DFT results

RPBE run on Li2Ni2InO5 (lithium nickel indium oxide) in C2/m, (31-2) face, slab: large finished: DFT-RPBE adsorption energy E_ads of O = 2.82 eV
r2SCAN run on intermetallic Nb6VMo5 in Immm finished: elastic stiffness constant C44 = 57.5 GPa, elastic stiffness constant C55 = 116 GPa, elastic stiffness constant C66 = 51.3 GPa
PBEsol+DMFT run on intermetallic VCu5 in Cmmm finished: largest persistent d-electron local moment in the paramagnet = 2.551 μB, largest instantaneous d-shell moment m_inst = 2.962 μB
HSE06 run on cubic Sc2O3 in Ia-3, Al on Sc's site next to N on O's site (remark: the host may rearrange around Al_Sc–N_O(+3)) finished: complex binding energy for Al_Sc^0 + N_O^3+ → (Al_Sc-N_O)^3+ (energy released on pairing) = 0.96 eV
r2SCAN run on Ba2 O1 S1 in R-3m finished: lowest optical-branch frequency at the BZ center (negative for an imaginary mode) = 65.84 cm^-1
r2SCAN+U run on Ca1 Cr2 O8 P2 in P-1 (remark: without LO-TO splitting) finished: top zone-centre optical mode = 1185 cm^-1
r2SCAN+rVV10 run on As1 Ir1 Se1(120) surface in Pmn21 finished: surface energy per unit area = 1.67 J/m2
r2SCAN+rVV10 run on CuC5N2H5I in P-1 finished: shear modulus G = 8.7 GPa, elastic modulus = 22.9 GPa, Poisson's ratio ν = 0.32, theoretical density = 2.87 g/cm^3, K = 16.2 GPa, A^U = 7.4
SCAN run on delta-NaAsSe2 finished: a = 5.836 Å, unit-cell parameter b = 24.241 Å, lattice constant c = 11.893 Å; vs experimental value: a = 5.83, b = 24.27, c = 11.82 Å (diffraction, on the paper's own axes)
r2SCAN run on largely disordered CrHf on amorphous ZrO2 with 4.5 O/nm² between them (remark: a learned potential made the glass) finished: Φ_m of the separated electrode = 3.914 eV
r2SCAN+rVV10 run on RbAg3Br4 (rubidium silver bromide) in I-42m finished: energy above the ground-state hull = 51 meV per atom, atomisation energy per atom = 2.81 eV atom⁻¹, theoretical density = 5.30 g/cm^3
r2SCAN+rVV10 run on Ag2CdSnTe4 (silver cadmium tin telluride) in I-42m, (110) face, CdSnTe2 termination above Ag2Te2 finished: work function = 5.19 eV
LDA run on trigonal GST-147, +1.6% axial strain in the [1-100] direction finished: cell volume per atom = 30.1 Å³/atom
r2SCAN+rVV10 run on Nb2PdTe6 (niobium palladium telluride) in C2/m finished: volume-normalized absorption cross section of a small nanosphere in water (400–700 nm) = 12 μm²/μm³, volume-normalized absorption cross section of a small nanosphere in water (700–1350 nm) = 3.7 μm²/μm³
r2SCAN run on UCo2Si2 (uranium cobalt silicide) in I4/mmm finished: Fermi-level density of states = 0.55 per eV per atom
strained cells' levels (r2SCAN, without spin-orbit coupling) run on lead(IV) sulfide in P2, temperature: 300, bands: hse06, carriers: holes, doping: 19 finished: hole deformation potential = 3.0 eV
r2SCAN run on Ge1 La1 S3 in P21/c finished: per-axis rms displacement of La atoms from equilibrium at 298 K = 0.103 Å, per-axis rms displacement of Ge atoms from equilibrium at 298 K = 0.097 Å, per-axis rms displacement of S atoms from equilibrium at 298 K = 0.110 Å
HSE06 with spin–orbit coupling run on O2 Sc1 Se1 Y1 in P21/m, positive charge carriers (holes) finished: Seebeck coefficient S at T = 900 K and doping concentration 1e+18 cm⁻³ = 680 uV/K, Seebeck coefficient S at T = 900 K and doping concentration 1e+19 cm⁻³ = 482 uV/K, Seebeck coefficient S at T = 900 K and doping concentration 1e+20 cm⁻³ = 286 uV/K, Seebeck coefficient S at T = 900 K and doping concentration 1e+21 cm⁻³ = 105 uV/K
r2SCAN+rVV10 run on Ag1 Br1 H3 N1 in P21/m finished: elastic stiffness constant C11 = 29.7 GPa, elastic stiffness constant C12 = 13.8 GPa, elastic stiffness constant C13 = 19.5 GPa, elastic stiffness constant C22 = 28.4 GPa, elastic stiffness constant C23 = 10.9 GPa, elastic stiffness constant C33 = 32.2 GPa
HSE06 run on Fe3PbSb2 (iron lead antimonide) in P-6m2 finished: lowest optical-branch frequency at the BZ center (negative for an imaginary mode) = 51.69 cm^-1
HSE06 run on intermetallic Pt7Cu in Fm-3m finished: cell volume per atom = 14.8 Å³/atom; vs experimental value: volume 14.77 Å³/atom (diffraction)
HSE12 run on Au1 Sb1 Sr1 Te3(010) surface in P21/m, t_film = 11.0 Å finished: surface ionisation energy = 5.09 eV
HSE06 run on CsPuCl6 (cesium plutonium chloride) in P-31c finished: calculated direct band gap = 2.28 eV
r2SCAN with HSE06's shift run on amorphous Al67Hf17Mg16 oxide (remark: a learned potential made the glass) finished: calculated band gap energy by the Tauc method = 5.815 eV, RI at 633 nm = 1.778